Calculated properties

Formula & Space group & System & Method & Remark & Result & lab value \\
\hline
MgHfPt2Sb2 & I-42d & electrons & HSE06 + SOC & - & Seebeck coefficient at 600 K (doping 1e+18 per cm³) -55 μV/K; Seebeck coefficient at 600 K (doping 1e+19 per cm³) -136 μV/K; Seebeck coefficient at 600 K (doping 1e+20 per cm³) -85 μV/K & - \\
Pt3RhCu2Al6 & I4mm & -1% biaxial strain in the (001) plane & PET-OMat-S (machine-learned potential) & - & lowest optical phonon at the zone centre (negative if imaginary) 48.59 cm⁻¹ & - \\
BaMgOS & P63mc, #186 & - & HSE06 hybrid DFT & - & elastic constant C13 38.88 GPa; elastic constant C33 81.26 GPa; elastic constant C44 28.05 GPa; Poisson's ratio (Hill average) 0.303; longitudinal speed of sound in a polycrystal 4.841 km/s; transverse speed of sound in a polycrystal 2.575 km/s & - \\
Ce2NBr3 & I41/a, #88 & - & r²SCAN+U shifted to the HSE06 gap & - & refractive index at long wavelengths 2.00; electronic permittivity 4.00; refractive index at 589 nm 2.04; birefringence at long wavelengths 0.034; birefringence at 589 nm 0.038; Abbe number 32 & - \\
Cu2ZnO4 & I41/a, #88 & - & r2SCAN meta-GGA & - & electron mass (in the ab plane) 5.0 m_e; electron mass (along c) 5.4 m_e & - \\
Mg2AgGaS4 & I-42m, #121 & - & r2SCAN meta-GGA & - & mean electron mass 0.24 m_e & - \\
ScRu2IrC & P4/mmm, #123 & - & r2SCAN meta-GGA & - & mean Bader charge (Sc) 1.65 e; mean Bader charge (Ru) -0.10 e; mean Bader charge (Ir) -0.48 e; mean Bader charge (C) -0.98 e & - \\
YCuSe2 & P3m1, #156 & - & r2SCAN meta-GGA & - & largest longitudinal e 0.33 C/m²; largest longitudinal d 4.2 pC/N; largest shear d 8.3 pC/N; size of hydrostatic d 1.7 pC/N; largest longitudinal g 31.3 mV m/N; largest thickness coupling k2 0.7 % & - \\
InVF3 & Pm-3m & - & r²SCAN+U & - & energy of formation -2.5 eV/atom & - \\
Eu3Fe5O12 & Ia-3d & - & RPBE & - & net moment 1.1 μB/atom & saturation moment per atom = 0.139 μB (garnet, 0 K) \\
TiAl2/4H-SiC (0001) & - & - & r²SCAN with HSE06 band edges & this method failed its lab check & electron barrier 0.88 eV; hole barrier 2.25 eV & - \\
Pr2CuO4 & I4/mmm, #139 & - & DFT (PBEsol) & - & net moment 0.5 μB/atom & - \\
PdSe2 & Pa-3 & - & LDA+SOC & - & volume 19 Å³/atom & PdSe2 (Pbca): volume = 21.20 Å³/atom (diffraction) \\
Zn2P2O7 & P-1, #2 & - & r2SCAN meta-GGA & - & calculated band gap 4.6 eV & - \\
Ba2La2Bi2P & I4/mmm & - & r²SCAN+rVV10 & - & shear modulus 20.0 GPa; Young's modulus 51.4 GPa; Poisson ratio 0.28; density 5.99 g/cm³; hydrostatic bulk modulus 39.2 GPa; universal anisotropy index 2.3 & - \\
CdIr gate electrode on a-SiO2 & - & - & r²SCAN with HSE06 band edges & a learned potential made the glass; doubtful & hole barrier 5.52 eV & - \\
LaScRuSi2 & I-4m2 & - & r2SCAN meta-GGA & - & states at the Fermi level per eV per atom of its element (La 5d) 0.63; states at the Fermi level per eV per atom of its element (La 4f) 0.060; states at the Fermi level per eV per atom of its element (Sc 3d) 0.36; states at the Fermi level per eV per atom of its element (Ru 4d) 0.83; states at the Fermi level per eV per atom of its element (Si 3p) 0.25 & - \\
ThSiSe & I4/mmm, #139 & p-type carriers & r²SCAN + SOC & The undoped crystal's own electrons and holes change the coefficient by 10 μV/K or more up to 10²⁰ per cm³ at 300 K, up to 10²¹ at 600 K and up to 10²¹ at 900 K, and the second set's often at heavier doping and lower temperature too. Those values hang on the overlap, and on giving electrons and holes the same relaxation time. r2SCAN can close a real gap. HSE06 gives these bands no gap & Seebeck coefficient at 600 K (doping 1e+20 per cm³) 38 μV/K; Seebeck coefficient at 600 K (doping 1e+21 per cm³) 45 μV/K & - \\
Ba2Ag3US6 & C2/m, #12 & - & r²SCAN+rVV10 & - & net moment 0.0 μB/atom & - \\
Ba3Y2O6 & I4/mmm, #139 & N at the O position (N_O), reduced coordinates (0, 0, 0.3), position 4e & HSE06 hybrid DFT & - & transition level above valence band (+3/+2) 0.97 eV; transition level below conduction band (+3/+2) 3.01 eV; transition level above valence band (+2/+1) 1.63 eV; transition level below conduction band (+2/+1) 2.36 eV; transition level above valence band (+1/0) 1.70 eV; transition level below conduction band (+1/0) 2.29 eV & - \\
tetragonal Pa (101) grown on monoclinic As2Te3 (100) & - & - & r²SCAN+rVV10 & this method failed a lab check: work of separation & work of separation 2.50 J/m² & - \\
hexagonal NbSe2 (0001) grown on orthorhombic Bi2TeO6 (110) & - & - & r²SCAN+rVV10 & - & shortest distance across 2.84 Å; interface dipole -0.45 eV & - \\
HfZn & P4/mmm & on the lattice of TiZn & WC & - & resistivity times mean free path, ρλ (in the basal plane) 5.320 10⁻¹⁶ Ω m²; resistivity times mean free path, ρλ (along c) 12.49 10⁻¹⁶ Ω m² & - \\
R-3m NiBr2(0001) on P63mc ZnO(10-10) & - & - & r²SCAN+rVV10 with HSE06 band edges & - & valence offset (film less substrate) -0.379 eV; conduction offset (film less substrate) 0.381 eV & - \\
F-43m SiC(110) on Fm-3m SrO(100) & - & - & r²SCAN+rVV10 with HSE06 band edges & - & valence offset (film less substrate) 0.182 eV; conduction offset (film less substrate) -2.37 eV & - \\
La10Tc2Br15 & P-1, #2 & - & r²SCAN+rVV10 & - & mean Bader charge (La) 1.52 e; mean Bader charge (Tc) -2.01 e; mean Bader charge (Br) -0.74 e & - \\
Rb2CuCoCl6 & C2/m, #12 & - & HSE06 hybrid DFT & - & calculated band gap 2.2 eV & - \\
GeS & P21/m, #11 & N at the S position (N_S), in the growth regime where the defect forms most readily & r²SCAN+rVV10 with HSE06 band edges & The perfect crystal gains by a distortion that a defect or a carrier set off in another calculation, so it is probably unstable at 0 K, and these numbers are for the undistorted form & formation energy with Fermi level at valence band top (charge 0) 1.71 eV; formation energy with Fermi level at valence band top (charge -1) 1.72 eV & - \\
Ca4La2Bi3O2 & I4/mmm, #139 & - & r²SCAN+rVV10 & - & interband ε2 (0.5 eV) 2.8; interband ε2 (0.75 eV) 0.80; interband ε2 (1 eV) 0.84; interband ε2 (1.25 eV) 0.52; interband ε2 (1.5 eV) 1.1; interband ε2 (2 eV) 3.3 & - \\
cubic Dy2O3 (110) covered by tetragonal TaO2 (100) & - & - & r²SCAN+rVV10 with HSE06 band edges & this method failed a lab check: a barrier's change between two metals on one substrate; 4f levels left out & electron barrier 1.69 eV; hole barrier 3.80 eV & - \\
YPd6Cu5 & Cmmm, #65 & - & r2SCAN meta-GGA & - & plasma frequency 4.19 eV; rms Fermi velocity 6.43 ×10⁵ m/s; resistivity times mean free path 19.1 ×10⁻¹⁶ Ω m²; lowest plasma frequency 3.83 eV; highest plasma frequency 4.41 eV; resistivity times mean free path along best axis 17.9 ×10⁻¹⁶ Ω m² & - \\
YNi2Sn & Fm-3m, #225 & - & r2SCAN meta-GGA & - & colour CIELAB (L*) 74; colour CIELAB (a*) 8; colour CIELAB (b*) 10; colour CIELAB (C*) 12 & - \\